ordered Zr0.5Ti0.5N in C2, no. 5, biaxially strained by -1.5% in the (010) plane by PET-MAD-S 1.6 (machine-learned potential) → atomic volume 10.7 Å³ per atom
Hf4Zr4MoW3Ir4 in P-43m, no. 215 by r2SCAN → atomic volume 17.8 Å³ per atom
CaHoTl2 in P4/mmm by r2SCAN → atomic volume 27.3 Å³ per atom
K2NbF4 in I4/mmm by PBEsol → atomic volume 17.1 Å³ per atom
Ag2Al in Cmmm, no. 65, uniaxial [010] strain of +1% by SevenNet-l3i5 (machine-learned potential) (remark: doubtful: it relaxed to a cell whose proportions differ from the given one's by over 8%) → atomic volume 17.2 Å³ per atom
TlCaTaS4 in P2_1/m, no. 11 by r2SCAN+rVV10 → atomic volume 26.9 Å³ per atom
RbCa2TaO5 in Immm, no. 71 by r2SCAN+D3(BJ)-ATM → atomic volume 14.5 Å³ per atom
monoclinic MoO2 in P21/c by r2SCAN → atomic volume 10.9 Å³ per atom [experimental value: volume = 10.96 Å³/atom (diffraction)]
SrMgHfZrSb4 in P-1, no. 2 by PBEsol → atomic volume 27.1 Å³ per atom
HfTiMoZn in F-43m, no. 216 by r2SCAN+rVV10 → atomic volume 16.7 Å³ per atom
GaAlBi in P-1, no. 2 by r2SCAN → atomic volume 23.8 Å³ per atom
NiPdPuO6 in P-31c, no. 163 by r2SCAN+U → atomic volume 11.5 Å³ per atom
Mg6AgZn in I4/mmm, no. 139 by r2SCAN → atomic volume 20.1 Å³ per atom
Ag2LiAsTe2Se2 in C2 by PET-OMAD-S (machine-learned potential) → atomic volume 26.9 Å³ per atom
Sn2O in P4_2/mcm, no. 132 by r2SCAN+rVV10 → atomic volume 20.4 Å³ per atom
In2VTe4 in P-3m1, no. 164 by r2SCAN+rVV10 → atomic volume 33.0 Å³ per atom